DFT results

r²SCAN run on Al2Ga3Y (space group C2/c, no. 15) finished: energy above hull = 95 meV/atom, cohesive energy = 3.60 eV/atom, states at Fermi level = 0.25 per eV per atom, unenhanced Sommerfeld coefficient = 3.48 mJ/(mol K²), density = 5.11 g/cm³
r²SCAN run on Ca2Cu2Zn15 (space group R-3m) finished: energy above hull = 35 meV/atom, cohesive energy = 1.98 eV/atom, states at Fermi level = 0.30 per eV per atom, unenhanced Sommerfeld coefficient = 13.5 mJ/(mol K²), density = 6.70 g/cm³
r²SCAN+rVV10 run on rock-salt rubidium bromide (RbBr) finished: vibrational entropy (50 K) = 24.8 J/(mol K), vibrational entropy (100 K) = 53.0 J/(mol K), vibrational entropy (200 K) = 85.6 J/(mol K), vibrational entropy (298 K) = 105.2 J/(mol K), vibrational entropy (600 K) = 139.8 J/(mol K), vibrational entropy (1000 K) = 165.4 J/(mol K); vs lab value: standard entropy 109.96 J/(mol K) (298 K)
r²SCAN run on InIr4Y (space group F-43m, no. 216) finished: energy above hull = 71 meV/atom, cohesive energy = 6.27 eV/atom, states at Fermi level = 0.96 per eV per atom, unenhanced Sommerfeld coefficient = 13.62 mJ/(mol K²), density = 15.48 g/cm³, formation energy with spin-orbit coupling = -0.452 eV/atom
r²SCAN+rVV10 run on Y3CTe2 (space group C2/c, no. 15) finished: energy above hull = 64 meV/atom, cohesive energy = 5.50 eV/atom, states at Fermi level = 0.38 per eV per atom, unenhanced Sommerfeld coefficient = 5.28 mJ/(mol K²), density = 5.95 g/cm³, formation energy with spin-orbit coupling = -1.208 eV/atom
PET-MAD, harmonic, at constant volume, on a structure that the potential relaxed and DFT didn't run on Ga2BiO5 (space group Pnma, no. 62) finished: harmonic heat capacity at 298 K by a learned potential = 154.4 J/(mol K)
r²SCAN run on Sn4Pd4Y3 (space group Immm, no. 71) finished: energy above hull = 81 meV/atom, cohesive energy = 4.62 eV/atom, states at Fermi level = 0.43 per eV per atom, unenhanced Sommerfeld coefficient = 11.2 mJ/(mol K²), density = 8.07 g/cm³, formation energy with spin-orbit coupling = -0.817 eV/atom
r²SCAN run on Sn2Ta3Ti3 (space group R32, no. 155) finished: energy above hull = 64 meV/atom, cohesive energy = 5.75 eV/atom, states at Fermi level = 1.24 per eV per atom, unenhanced Sommerfeld coefficient = 23.44 mJ/(mol K²), density = 10.53 g/cm³, formation energy with spin-orbit coupling = -0.195 eV/atom
r²SCAN run on Y2C (space group Cmcm) finished: energy above hull = 84 meV/atom, cohesive energy = 5.62 eV/atom, states at Fermi level = 0.42 per eV per atom, unenhanced Sommerfeld coefficient = 2.97 mJ/(mol K²), density = 4.45 g/cm³
r²SCAN+rVV10 run on BaSe2 (barium diselenide) (space group C2/c, no. 15) finished: vibrational entropy (50 K) = 25.5 J/(mol K), vibrational entropy (100 K) = 60.6 J/(mol K), vibrational entropy (200 K) = 106.5 J/(mol K), vibrational entropy (298 K) = 135.3 J/(mol K), vibrational entropy (600 K) = 186.9 J/(mol K), vibrational entropy (1000 K) = 225.0 J/(mol K)
r²SCAN+rVV10 run on SrMgBi2 (space group P4/nmm) finished: energy above hull = 11 meV/atom, cohesive energy = 2.95 eV/atom, states at Fermi level = 0.23 per eV per atom, unenhanced Sommerfeld coefficient = 2.16 mJ/(mol K²), density = 6.96 g/cm³, formation energy with spin-orbit coupling = -0.717 eV/atom
r²SCAN run on Cu3Au6Ga2 (space group P-1) finished: energy above hull = 41 meV/atom, cohesive energy = 3.52 eV/atom, states at Fermi level = 0.27 per eV per atom, unenhanced Sommerfeld coefficient = 7.0 mJ/(mol K²), density = 14.53 g/cm³, formation energy with spin-orbit coupling = -0.080 eV/atom
a learned potential, harmonic, at constant volume, without any electrons' part, on a structure that the potential relaxed and DFT didn't run on Sc5Se2 (space group C2/c) finished: harmonic heat capacity at 298 K by a learned potential = 163.8 J/(mol K)
r²SCAN run on Ir3ZrB4 (space group P6_3/m, no. 176) finished: energy above hull = 4 meV/atom, cohesive energy = 7.05 eV/atom, states at Fermi level = 0.32 per eV per atom, unenhanced Sommerfeld coefficient = 6.08 mJ/(mol K²), density = 13.44 g/cm³, formation energy with spin-orbit coupling = -0.555 eV/atom
r²SCAN run on AuPd6Fe (space group P4/mmm, no. 123) finished: energy above hull = 4 meV/atom, cohesive energy = 4.21 eV/atom, states at Fermi level = 0.77 per eV per atom, unenhanced Sommerfeld coefficient = 14.48 mJ/(mol K²), density = 12.36 g/cm³, formation energy with spin-orbit coupling = -0.126 eV/atom
r²SCAN run on PtAl with In on 3 of 12 Al sites finished: volume change on forming from the elements = -8.80 %, heat of formation = -0.938 eV/atom, energy above competing phases = 0.044 eV/atom
r²SCAN run on Yb5Pb3 (space group P63/mcm) finished: energy above hull = 0.0 meV/atom, cohesive energy = 2.97 eV/atom, states at Fermi level = 2.32 per eV per atom, unenhanced Sommerfeld coefficient = 43.68 mJ/(mol K²), density = 9.89 g/cm³, formation energy with spin-orbit coupling = -0.691 eV/atom; vs lab value: formation enthalpy -462 kJ/mol (298 K, Knudsen effusion mass spectrometry)
r²SCAN run on Ag5Sb3 (space group Cmmm) finished: energy above hull = 145 meV/atom, cohesive energy = 2.60 eV/atom, states at Fermi level = 0.33 per eV per atom, unenhanced Sommerfeld coefficient = 6.24 mJ/(mol K²), density = 8.92 g/cm³, formation energy with spin-orbit coupling = 0.148 eV/atom
r²SCAN+rVV10 run on Pu2ThCs3Se6 (space group C2/m, no. 12) finished: energy above hull = 0.0 meV/atom, cohesive energy = 4.54 eV/atom, states at Fermi level = 0.75 per eV per atom, unenhanced Sommerfeld coefficient = 21.2 mJ/(mol K²), density = 6.45 g/cm³, formation energy with spin-orbit coupling = -1.825 eV/atom
PBEsol+DMFT run on Ni4Pd(110) (space group I4/m, no. 87), t_film = 4.0 Å finished: electronic heat capacity coefficient γ = 223.10 mJ/(mol K²)
r²SCAN run on RhTeS (space group P2_1/c, no. 14) finished: energy above hull = 106 meV/atom, cohesive energy = 3.97 eV/atom, states at Fermi level = 0.67 per eV per atom, unenhanced Sommerfeld coefficient = 4.77 mJ/(mol K²), density = 7.26 g/cm³, formation energy with spin-orbit coupling = -0.409 eV/atom
r²SCAN run on MnRhGa2 (space group P4/mmm) finished: energy above hull = 66 meV/atom, cohesive energy = 4.01 eV/atom, states at Fermi level = 0.37 per eV per atom, unenhanced Sommerfeld coefficient = 3.48 mJ/(mol K²), density = 8.97 g/cm³
PBEsol+DMFT run on Al2Pt3Nb (space group P4/mmm, no. 123) finished: electronic heat capacity coefficient γ = 6.426 mJ/(mol K²)
r²SCAN+rVV10 run on Sn5SbSe7 (space group Cmcm, no. 63) finished: energy above hull = 62 meV/atom, cohesive energy = 3.38 eV/atom, states at Fermi level = 0.36 per eV per atom, unenhanced Sommerfeld coefficient = 11.2 mJ/(mol K²), density = 6.09 g/cm³, formation energy with spin-orbit coupling = -0.367 eV/atom
PET-OMAD-S (machine-learned potential) run on ZrTiHf2O8 (space group Immm) finished: lowest optical phonon at the zone centre (negative if imaginary) = 52.98 cm⁻¹, mean linear thermal expansion coefficient at 300 K = 5.142 10⁻⁶/K, mean Grüneisen parameter at 300 K = 1.195, heat capacity at constant pressure at 300 K = 234.0 J/(mol K), entropy at 298.15 K = 240.6 J/(mol K)
r²SCAN run on Al2BaGeS6 (space group P1, no. 1) finished: isochoric heat capacity (50 K) = 62 J/(mol K), isochoric heat capacity (100 K) = 121 J/(mol K), isochoric heat capacity (200 K) = 188 J/(mol K), isochoric heat capacity (298 K) = 216 J/(mol K), isochoric heat capacity (600 K) = 240 J/(mol K), isochoric heat capacity (1000 K) = 246 J/(mol K)
r²SCAN+rVV10 run on ScLa3Sb2 (space group Immm, no. 71) finished: energy above hull = 53 meV/atom, cohesive energy = 4.76 eV/atom, states at Fermi level = 0.87 per eV per atom, unenhanced Sommerfeld coefficient = 12.24 mJ/(mol K²), density = 6.33 g/cm³, formation energy with spin-orbit coupling = -1.016 eV/atom
PBEsol+DMFT run on AlNi4(001) (space group I4/m, no. 87), t_film = 3.5 Å finished: electronic heat capacity coefficient γ = 42.400 mJ/(mol K²)
r²SCAN+rVV10 run on Mg2Ga2Se4S (space group P-3m1) finished: isochoric heat capacity (50 K) = 62.1 J/(mol K), isochoric heat capacity (100 K) = 134.1 J/(mol K), isochoric heat capacity (200 K) = 192.6 J/(mol K), isochoric heat capacity (298 K) = 208.8 J/(mol K), isochoric heat capacity (600 K) = 220.5 J/(mol K), isochoric heat capacity (1000 K) = 223.2 J/(mol K)
PBEsol+DMFT run on Na2VS2F (space group C2/m) finished: electronic heat capacity coefficient γ = 11.760 mJ/(mol K²)
PET-OMAD-S (machine-learned potential) run on Ir2Pt (space group P-3m1, no. 164) finished: lowest optical phonon at the zone centre (negative if imaginary) = 82.31 cm⁻¹, mean linear thermal expansion coefficient at 300 K = 7.176 10⁻⁶/K, thermal expansion coefficient across the c axis at 300 K = 7.239 10⁻⁶/K, thermal expansion coefficient along the c axis at 300 K = 7.049 10⁻⁶/K, mean Grüneisen parameter at 300 K = 2.471, heat capacity at constant pressure at 300 K = 73.02 J/(mol K)
r²SCAN run on NiY6Si2S14 (space group P3, no. 143) finished: vibrational entropy (50 K) = 48 J/(mol K), vibrational entropy (100 K) = 182 J/(mol K), vibrational entropy (200 K) = 442 J/(mol K), vibrational entropy (298 K) = 635 J/(mol K), vibrational entropy (600 K) = 1010 J/(mol K), vibrational entropy (1000 K) = 1297 J/(mol K)